Co2Pd2O7 (#227) was studied in r2SCAN+U, where its mean on-site force constant Φ_ii of Co equals 131 N/m, its mean on-site force constant Φ_ii of Pd equals 606 N/m and its mean on-site force constant Φ_ii of O equals 232 N/m.
Within PET-OMat-S (machine-learned potential), Mg4Pt2PdCu (#166) is found to have a bulk elastic modulus of 100 GPa.
Within r2SCAN+U+rVV10, Fe(SO4)2 (#12) is found to have a V_zz at the Fe nucleus of 2.38 ×10²¹ V/m², a (V_xx − V_yy)/V_zz at the Fe site of 0.21, a V_zz at the S nucleus of -2.36 ×10²¹ V/m², a (V_xx − V_yy)/V_zz at the S site of 0.31, a S quadrupolar coupling constant C_Q (absolute value) of 3.95 MHz and a highest nuclear quadrupole resonance frequency of sulfur of 2.01 MHz.
Electrons in Li4Ba3Sb4 (Immm) was studied in HSE06 + SOC, where its thermopower S with 1e+18 carriers/cm³ at 300 K equals -22 uV/K, its thermopower S with 1e+19 carriers/cm³ at 300 K equals -88 uV/K and its thermopower S with 1e+20 carriers/cm³ at 300 K equals -97 uV/K.
Within DFT (r2SCAN), AuI (#138) is found to have a ΔE_f of -0.1 eV/atom. When it is measured, the formation enthalpy is 0 eV/atom (powder, 298.15 K, evaluated thermochemical table).
Li9Ge4 (#63) was studied in DFT (r2SCAN), where its reflectivity (450 nm) equals 28 %, its reflectivity (550 nm) equals 27 %, its reflectivity (633 nm) equals 36 % and its reflectivity (650 nm) equals 39 %.
Zr4CoRh3 (#6) was studied in DFT (r2SCAN), where its normalized volume derivative of the magnetic moment, (V/M)(dM/dV) equals 6.50 and its bulk modulus equals 151 GPa.
Within r2SCAN+rVV10, Ba10Bi3Sb3 (#189) is found to have an elastic constant C11 of 65.5 GPa, an elastic constant C12 of 19.5 GPa, an elastic constant C13 of 14.7 GPa, an elastic constant C33 of 34.1 GPa and an elastic constant C44 of 10.0 GPa.
Pnma IrSi(101) on P21/c Ba3P14(011) was studied in r2SCAN+rVV10, where its minimum atom–atom distance between film and substrate equals 2.27 Å and its dipole-induced potential shift at the interface equals 1.00 eV.
Within r2SCAN + SOC, Rb6CaO4 (#186) is found to have a bandgap (r2SCAN, SOC included) of 2.03 eV.
C7H4Cl2O (#4) (biaxially strained by +3% in the (001) plane) was studied in HISS, where its computed band gap equals 4.3 eV.
Within r2SCAN+D3(BJ), Li2GaScO4 (P2/m) is found to have an ε(0) of 19.
Within DFT (r2SCAN), Hf3ZrO8 (P1) is found to have a phonon cutoff frequency of 790 cm-1, a highest LO phonon frequency at Γ of 790 cm-1, a phonon band centre of 369 cm-1, a Debye temperature from the mean phonon frequency of 708 K, a largest phonon band gap of 0 cm-1 and a ZPVE of 68.6 meV atom⁻¹.
Hf2Ga3 (#63) (-0.75% axial strain in the [010] direction) was studied in PET-OMat-S (machine-learned potential), where its energy difference ΔE with respect to the unstrained lattice equals 0.332 meV atom⁻¹ and its σ (uniaxial, tension positive) equals -0.451 GPa.
Sulfur substituting for bromine in ZrSe2Br2 (#12) (substitution level 1/12) was studied in RS-DDH (remark: doubtful), where its computed widest gap in the density of states around E_F equals 1.238 eV and its computed occupied-unoccupied gap equals 1.238 eV.
Within MACE-MPA-0 (machine-learned potential), Zr3IrNi3Si5 (R3m) is found to have a minimum optical phonon frequency ω_min at the Γ point (imaginary modes negative) of 24.23 cm-1.
Within DFT (r2SCAN), ZrWB4 (#191) is found to have a bulk elastic modulus of 289 GPa.
Within r2SCAN+rVV10 with HSE06 band edges, chromium substituting for barium in hexagonal antiperovskite Ba3SbN (remark: further charges may be stable) is found to have a zero-phonon transition energy for electron capture by the q = +1 defect of 0.73 eV, a reorganisation energy λ for electron capture by a centre of charge +1 of 0.53 eV, an average phonon energy ⟨ħω⟩ for electron trapping at a defect of charge +1 of 35 meV and a classical ΔE_b for nonradiative electron capture at charge +1 of 0.02 eV.
Within DFT (r2SCAN), Y2ScZnO (#123) is found to have an elastic constant C11 of 185 GPa, an elastic constant C12 of 31.9 GPa, an elastic constant C13 of 53.9 GPa, an elastic constant C33 of 173 GPa, an elastic constant C44 of 68.3 GPa and an elastic constant C66 of 53.0 GPa.
C8H6Cl4 (#2) (in the C8H6Br4 lattice) was studied in HSE06+BSE, where its lowest direct exciton binding energy equals 1.785 eV, its E_X (lowest bright state) equals 3.493 eV and its index of refraction n at a wavelength of 589 nm accounting for electron-hole attraction equals 1.849.
Within MACE-MPA-0 (machine-learned potential), V2MoCr (#225) (+1.5% axial strain in the [110] direction) is found to have a minimum optical phonon frequency ω_min at the Γ point (imaginary modes negative) of 240.8 cm-1.
Within DFT (r2SCAN), La4SiO8 (#62) is found to have a specific isochoric heat capacity c_v at T = 298 K of 0.360 J g⁻¹ K⁻¹.
Within hybrid DFT (HSE06), the (0001) surface of Ta4Mo3 (R-3m) (19.6 Å film) is found to have a DOS near E_F (about ±0.2 eV) of 0.630 states/eV per atom.
Within DFT (r2SCAN), GaAl3As4 (P-43m) is found to have an explicit (electron-phonon) part of the temperature derivative of the energy gap at 300 K of -0.32 meV/K, a band gap ZPR at fixed lattice parameters of -60 meV and an electron-phonon renormalization of the band gap at 300 K (fixed lattice) of -125 meV.